First-principles data

Crystal & Space group & System & Method & Result & measured \\
\hline
rhombohedral GdPd9Tl2 & R-3m & - & PBE+U & lattice parameter a 5.386 Å; cell length c 26.58 Å & - \\
hexagonal lithium borocarbide & P63/mmc & 12 GPa & DFT (PBEsol) & lattice parameter a 2.702 Å; cell length c 6.581 Å; crystal density 2.375 g/cm3; mean nearest-neighbour distance 1.796 Å; minimum first-shell coordination distance d_min of Li 2.267 Å; d_max from Li to its first coordination shell 2.267 Å & LiBC (hexagonal layered, P63/mmc) at ambient pressure: a = 2.75, c = 7.05 Å (powder, laboratory X-ray diffraction) \\
trigonal TiSiC2 & P3m1 & N_C (site 6 of 8), 1/24 substitution & DFT (PBEsol) & lattice parameter a 3.166 Å; cell length c 21.23 Å; average nearest-neighbor distance at the 4-coordinate dopant site 1.964 Å; atomic volume change ΔΩ/Ω0 -0.417 % & - \\
Al2NP & R3m & - & r2SCAN meta-GGA & lattice parameter a 3.461 Å; cell length c 17.37 Å; crystal density 2.734 g/cm3; mean nearest-neighbour distance 2.027 Å; minimum first-shell coordination distance d_min of Al 1.897 Å; d_max from Al to its first coordination shell 2.067 Å & - \\
pyrite-type ruthenium disulphide & - & I_S, 1/32 substitution & r2SCAN meta-GGA & lattice parameter a 5.664 Å; average nearest-neighbor distance at the 4-coordinate dopant site 2.495 Å; atomic volume change ΔΩ/Ω0 1.652 % & - \\
L12 AuCu3 & - & 4 GPa & DFT (PBEsol) & lattice parameter a 3.683 Å; crystal density 12.88 g/cm3; mean nearest-neighbour distance 2.605 Å; minimum first-shell coordination distance d_min of Cu 2.605 Å; d_max from Cu to its first coordination shell 2.605 Å; volume change -2.037 % & AuCu3 (Pm-3m) at ambient pressure: a = 3.745 Å \\
zinc-blende cadmium selenide & - & - & DFT (PBEsol) & lattice parameter a 6.090 Å; crystal density 5.627 g/cm3; mean nearest-neighbour distance 2.637 Å; mean nearest-neighbour (NN) distance of cadmium for a coordination number of 4 2.637 Å & a = 6.052 Å (zincblende, 300 K), density = 5.74 g/cm³ (zincblende, 300 K) \\
monoclinic TiMo2NiGe8 & Pm & ε_biax = -1% in the (010) plane & DFT (PBE) & lattice parameter a 6.524 Å; lattice constant b 3.527 Å; cell length c 8.411 Å; crystal density 7.571 g/cm3; mean nearest-neighbour distance 2.564 Å; minimum first-shell coordination distance d_min of Ti 2.593 Å & - \\
cubic boron arsenide & - & 6 GPa & DFT (PBEsol) & lattice parameter a 4.718 Å; crystal density 5.421 g/cm3; mean nearest-neighbour distance 2.043 Å; minimum first-shell coordination distance d_min of As 2.043 Å; d_max from As to its first coordination shell 2.043 Å; volume change -3.849 % & BAs (F-43m) at ambient pressure: density = 5.22 g/cm³; BAs (zincblende, F-43m) at ambient pressure: a = 4.77 Å \\
cubic Ti4CN3 & Pm-3m & - & DFT (PBEsol) & lattice parameter a 4.224 Å; crystal density 5.409 g/cm3; mean nearest-neighbour distance 2.112 Å & - \\
PtS & P42/mmc & at 5 GPa & DFT (PBEsol) & lattice parameter a 3.411 Å; cell length c 6.072 Å; crystal density 10.68 g/cm3; mean nearest-neighbour distance 2.283 Å; minimum first-shell coordination distance d_min of S 2.283 Å; d_max from S to its first coordination shell 2.283 Å & PtS (P42/mmc) at ambient pressure: density = 10.04 g/cm³ (300 K); PtS (tetragonal, B17, P42/mmc) at ambient pressure: a = 3.469, c = 6.109 Å \\
rhombohedral TiAl3O6 & R3 & ε_biax = +1.5% in the (0001) plane & DFT (PBEsol) & lattice parameter a 4.961 Å; cell length c 13.12 Å; crystal density 4.005 g/cm3; mean nearest-neighbour distance 1.902 Å; minimum first-shell coordination distance d_min of O 1.877 Å; d_max from O to its first coordination shell 2.118 Å & - \\
trigonal ScInN2 & P3m1 & Ti_In, 16.7% Ti doping & DFT (PBEsol) & lattice parameter a 3.584 Å; cell length c 5.153 Å; average nearest-neighbor distance at the 4-coordinate dopant site 1.930 Å; atomic volume change ΔΩ/Ω0 -2.757 % & - \\
fluorite-type LaH2 & Fm-3m & - & DFT (PBEsol) & lattice parameter a 5.595 Å; crystal density 5.344 g/cm3; mean nearest-neighbour distance 2.423 Å; minimum first-shell coordination distance d_min of La 2.423 Å; d_max from La to its first coordination shell 2.423 Å & a = 5.669 Å (X-ray powder camera), density = 5.14 g/cm³ (fcc) \\
NiAs-type IrSn & - & - & DFT (PBEsol) & lattice parameter a 3.980 Å; cell length c 5.595 Å; crystal density 13.45 g/cm3; mean nearest-neighbour distance 2.690 Å; minimum first-shell coordination distance d_min of Ir 2.690 Å; d_max from Ir to its first coordination shell 2.798 Å & a = 3.988, c = 5.567 Å (NiAs type) \\
fluorite-type cobalt disilicide & Fm-3m & - & DFT (PBEsol) & lattice parameter a 5.313 Å; crystal density 5.098 g/cm3; mean nearest-neighbour distance 2.301 Å & a = 5.356 Å (CaF2 structure, 298 K), density = 4.95 g/cm³ (cubic) \\
tetragonal Zn2SSe & P-4m2 & ε_biax = +1.5% in the (001) plane & DFT (PBEsol) & lattice parameter a 3.941 Å; cell length c 5.389 Å; crystal density 4.796 g/cm3; mean nearest-neighbour distance 2.367 Å; minimum first-shell coordination distance d_min of Zn 2.346 Å; d_max from Zn to its first coordination shell 2.429 Å & - \\
monoclinic Al3B5N8 & Cm & - & DFT-LDA & lattice parameter a 14.96 Å; lattice constant b 2.652 Å; cell length c 8.955 Å; crystal density 2.320 g/cm3; mean nearest-neighbour distance 1.495 Å; conventional unit cell angle β 95.45 deg & - \\
tetragonal RuAl2 & I4/mmm & - & DFT (PBEsol) & lattice parameter a 3.122 Å; cell length c 8.423 Å; crystal density 6.273 g/cm3; mean nearest-neighbour distance 2.582 Å; mean nearest-neighbour (NN) distance of ruthenium for a coordination number of 14 2.778 Å & RuAl2 (Fddd): density = 6.206 g/cm³ (X-ray) \\
ZrOs2 & P63/mmc & - & DFT (PBEsol) & lattice parameter a 5.177 Å; cell length c 8.521 Å; crystal density 15.84 g/cm3; mean nearest-neighbour distance 2.696 Å & a = 5.18, c = 8.51 Å (C14) \\
rhombohedral Ta2NbN3 & R32 & - & r2SCAN meta-GGA & lattice parameter a 5.100 Å; cell length c 8.653 Å; crystal density 12.70 g/cm3; mean nearest-neighbour distance 2.223 Å; minimum first-shell coordination distance d_min of N 2.221 Å; d_max from N to its first coordination shell 2.235 Å & - \\
rhombohedral Pb2SeTe & R-3m & - & DFT (PBEsol) & lattice parameter a 4.435 Å; cell length c 21.71 Å; crystal density 8.365 g/cm3; mean nearest-neighbour distance 3.102 Å; shortest nearest-neighbor distance 3.067 Å & - \\
vacancy-ordered double perovskite rubidium hexachlorotitanate & - & - & DFT (PBEsol) & lattice parameter a 9.869 Å; crystal density 2.982 g/cm3; mean nearest-neighbour distance 2.595 Å; shortest nearest-neighbor distance 2.339 Å & a = 9.94 Å (K2PtCl6 type (J1_1)), density = 2.92 g/cm³ (298 K) \\
calcite CaCO3 & R-3c & - & DFT (PBEsol) & lattice parameter a 5.007 Å; cell length c 16.86 Å; crystal density 2.725 g/cm3; mean nearest-neighbour distance 1.506 Å & a = 4.992, c = 17.062 Å (calcite, single crystal, single-crystal synchrotron XRD), density = 2.72 g/cm³ (calcite, from specific gravity) \\